Task: estimate the r2SCAN result for NaCu$_{2}$S$_{2}$ (space group P-3m1, #164).
Answer: net moment 0.00 μB/atom

Q: What does PBEsol+DMFT at 600 K with a fixed double counting, paramagnetic give for Co$_{3}$Ni (space group Pm-3m, #221) (double counting: fixed, kelvin: 600)?
A: The paramagnet's gap by DMFT is 0.0 eV, the mass enhancement by DMFT is 2.4, the electronic heat capacity coefficient γ by DMFT, per formula unit is 73.9 mJ/(mol K²), the paramagnet's largest lasting local moment along one axis by DMFT is 0.9 μB and the largest instantaneous local moment along one axis by DMFT is 1.65 μB.

Q: What does LDA give for Si substituting for P in wurtzite BP (space group P63mc) (1 in 18)?
A: The theoretical widest gap near the Fermi level is 0.776 eV and the theoretical gap between filled and empty levels is 0.000 eV.
In the lab, undoped BP (phase not stated) shows a band gap of 2.1 eV (indirect, approximate).

Q: What does PET-MAD, anharmonic (SCPH), on a structure that the potential relaxed and DFT didn't give for ThZrF$_{8}$ (space group P-4, #81) (temperature: 300)?
A: The lowest static frequency in the superlattice at 300 K by SCPH in a learned potential is 53 cm⁻¹, the static frequency of the softest mode that doubles the cell at 300 K by SCPH in a learned potential is 59 cm⁻¹, the anharmonicity σ at 300 K by SCPH in a learned potential is 0.26, the vibrational free energy at 300 K by SCPH in a learned potential is 15.1 meV per atom and the temperature from which it is stable by SCPH in a learned potential is 0.0 K.

Task: estimate the r2SCAN result for Th$_{2}$GeWN$_{6}$ (space group R3, #146).
Answer: volume 12.2 Å³/atom

Q: What does EAM (force field) give for purple plague (AuAl2) (space group Fm-3m) (-1% biaxial strain in the (001) plane)?
A: The volume is 20.1 Å³/atom.
Experimentally, unstrained AuAl2 (Fm-3m) has a volume of 18.00 Å³/atom (diffraction).

Q: What does PBEsol give for MgCdS$_{2}$ (space group P3m1, #156) (+3% uniaxial strain along [0001])?
A: The volume is 23.9 Å³/atom.

Task: estimate the HSE06 result for LiTl$_{2}$ScCl$_{6}$ (space group Fm-3m, #225).
Answer: theoretical least direct gap 5.28 eV

Task: estimate the r2SCAN+rVV10 result for Sr2As (space group I4/mmm).
Answer: density 4.29 g/cm³, energy above competing phases 87 meV/atom, cohesive energy 3.38 eV/atom and states at Fermi level 0.25 per eV per atom

Q: What does PBEsol give for Na$_{2}$Te (space group Fm-3m, #225) (at 1.5 GPa) (remark: without LO-TO splitting)?
A: The top optical phonon is 164 cm-1.

Task: estimate the PET-MAD, harmonic, on a structure that the potential relaxed and DFT didn't result for Na5ZrP3O12 (space group R32).
Answer: lowest optical phonon at Γ (negative if imaginary) by a learned potential -71 cm⁻¹, highest phonon at Γ without the LO shift by a learned potential 1151 cm⁻¹, lowest phonon among the waves that double the cell (negative if imaginary) by a learned potential -81 cm⁻¹, most imaginary phonon (negative, or 0 if there is none) by a learned potential -81 cm⁻¹ and top of the phonon spectrum by a learned potential 1180 cm⁻¹

Task: estimate the r2SCAN result for Ti4MoB2 (space group Cmmm).
Answer: density 5.61 g/cm³, energy above competing phases 49 meV/atom, cohesive energy 5.75 eV/atom and states at Fermi level 0.98 per eV per atom

Q: What does r2SCAN+rVV10 give for NaCu$_{2}$TaSe$_{4}$ (space group P-42m, #111) (remark: without LO-TO splitting)?
A: The top optical phonon is 300 cm-1.

Q: What does r2SCAN+rVV10 give for CsNaPdBr$_{6}$ (space group F-43m, #216) (no spin)?
A: The density is 3.99 g/cm³ and the cohesive energy is 2.62 eV/atom.

Q: What does r2SCAN give for CoRhPd$_{6}$ (space group Fm-3m, #225)?
A: The density is 11.44 g/cm³, the energy above competing phases is 44 meV/atom, the cohesive energy is 4.32 eV/atom and the states at Fermi level is 1.11 per eV per atom.

Q: What does PBEsol give for MoBeB (space group P6$_{3}$/mmc, #194)?
A: The energy of formation is -0.42 eV/atom.